VMgO2 in Fd-3m, #227 by HSE -> clamped-ion dielectric permittivity ε(∞) 4.05, refractive index n 2.01, optical birefringence 0.000, reflectance in the transparent region below the gap 0.113, electronic polarizability αe 4.66 Å³ per formula unit
AlBaH5 in Pna2_1, #33 by HSE -> clamped-ion dielectric permittivity ε(∞) 4.26, refractive index n 2.06, optical birefringence 0.030, reflectance in the transparent region below the gap 0.121, electronic polarizability αe 10.2 Å³ per formula unit
Ta2CoZn2O8 in C2/c, #15 by r²SCAN+U and HSE06 -> clamped-ion dielectric permittivity ε(∞) 4.25, ionic contribution to the dielectric constant 13.4, refractive index n 2.06, optical birefringence 0.068, reflectance in the transparent region below the gap 0.120, electronic polarizability αe 18.1 Å³ per formula unit
BaSbO(BO3) in Pnma by HSE -> clamped-ion dielectric permittivity ε(∞) 3.49, refractive index n 1.87, optical birefringence 0.215, reflectance in the transparent region below the gap 0.092, electronic polarizability αe 11.7 Å³ per formula unit
Cu2SrO3 in Cmmm, #65 by HSE06, on the structure from r²SCAN+U+rVV10 -> clamped-ion dielectric permittivity ε(∞) 4.63
AlPO4 in P63mc by HSE -> clamped-ion dielectric permittivity ε(∞) 1.93, refractive index n 1.39, optical birefringence 0.002, reflectance in the transparent region below the gap 0.026, electronic polarizability αe 5.92 Å³ per formula unit [expt.: AlPO4 (P3221): electronic permittivity 2.35 (along c, optical value quoted from Weber's handbook); AlPO4 (berlinite, P3121): refractive index 1.524 (at 589 nm)]